Computed values

compound	space group	case	functional	remark	result
cubic TlLa3C	Pm-3m	-	r2SCAN	-	rigidity modulus 39.2 GPa; Young's modulus 96.2 GPa; lateral contraction ratio ν 0.23; crystallographic density D_x 7.29 g/cm^3; bulk modulus B 59.1 GPa; universal anisotropic index 0.01
Mn2O3	C2/c	-	r²SCAN+U	-	hole effective mass at 13° from [10−1] 3.9 m0; hole effective mass along the b axis 4.0 m0; hole effective mass at 14° from [101] 12 m0
tetragonal NiCu2Si	P4/mmm	-	r2SCAN	-	density of states at the Fermi level 0.43 per eV per atom
rhombohedral LiPF6	R-3	-	HSE06	-	theoretical band gap 10.9 eV
trigonal AuBa2	P-3m1	shear strain of +4.5% between the [11-20] and [0001] directions	vdW-DF2	-	lowest Γ-point phonon frequency excluding acoustic modes (imaginary reported as negative) 56.64 cm^-1
defect chalcopyrite CdGa2Se4	I-4	-	r2SCAN	-	powder d_eff 29.2 pm/V; maximum second-order NLO coefficient d for co-polarized fundamental and SH waves 39.8 pm/V; Miller's delta 0.164 pm/V
rhombohedral BiSbTe3	R3m	-	HSE06	-	theoretical band gap 0.6 eV
Ba4PdO6	R-3c	(01-12) surface	r2SCAN	-	surface energy 0.9 J/m^2
In4AlSb5	R3m	-	HISS	-	volume 33 Å³ per atom
monoclinic GaMg3Sr	P21/m	-	r2SCAN	-	interband part of Im ε(ω) at a photon energy of 3 eV 8.6; interband part of Im ε(ω) at a photon energy of 5 eV 2.3
orthorhombic Al3TaNi2	Cmmm	-	PBEsol	-	lowest Γ-point phonon frequency excluding acoustic modes (imaginary reported as negative) 105.9 cm^-1
monoclinic Ac3Si2S8I	C2/c	F_S center, 8f (0.07, 0.15, 0.54), growth conditions giving the lowest defect formation energy	r²SCAN+rVV10 with HSE06 band edges	-	charge-state +1 formation energy (E_F at the VB maximum) -1.03 eV; charge-state -1 formation energy (E_F at the VB maximum) 4.50 eV
tetragonal MgSc2YN	P4/mmm	-	r2SCAN	-	principal component of the electric field gradient at the yttrium site -9.95 ×10²¹ V/m²; η of the EFG at Y 0.00; principal component of the electric field gradient at the scandium site -6.54 ×10²¹ V/m²; η of the EFG at Sc 0.03; absolute value of the nuclear quadrupole coupling constant of scandium 34.8 MHz; highest NQR transition frequency for Sc 7.46 MHz
tetragonal Al4NbTi5	P4/mmm	-	r2SCAN	-	interband part of Im ε(ω) at a photon energy of 3 eV 14; interband part of Im ε(ω) at a photon energy of 5 eV 8.1
K3Mg2CoF9	P-3m1	-	HSE06	-	theoretical minimum direct band gap 5.15 eV
KGaO2	P63/mmc	-	SCAN+rVV10	-	electron band mass 0.34 m0
tetragonal ZnBa2N2	I4/mmm	Al_Zn center	r²SCAN with HSE06 band edges	-	FWHM at 300 K of the luminescence from hole capture by a centre of charge 0 0.44 eV
tetragonal InCu3Sr2Ge4	P-4m2	-	r2SCAN	-	density of states at the Fermi level 0.30 per eV per atom
triclinic CrP2O7	P-1	-	HSE06	-	magnitude of the largest Cr magnetic moment within atomic spheres 2.41 Bohr magnetons
Pb8Cd(BO3)6	R-3	-	a hybrid's calculation of manganese's light (HSE06 ΔSCF on r²SCAN+U's structure, scaled to measurement)	-	Mn²⁺ photoluminescence (PL) energy 1.82 eV
Ag4AlGa3Te8	C2	-	WC	-	theoretical lowest direct bandgap 0.393 eV
monoclinic Al6NaRb2F21	C2	Al_Na center, at the chemical potential limit most favorable to the defect	r²SCAN with HSE06 band edges	further charges may be stable; By its imaginary polar vibration the perfect crystal would distort at 0 K, and these numbers are for the undistorted form	defect formation energy at mid-gap -2.57 eV
rhombohedral Be2Si2C3	R3m	-	HSE06	-	magnetic moment 0.0 μB/atom
cubic Co8N	Fm-3m	-	r2SCAN	-	Co–N nearest-neighbor distance 1.88 angstrom; d_NN(Co–Co) 2.42 angstrom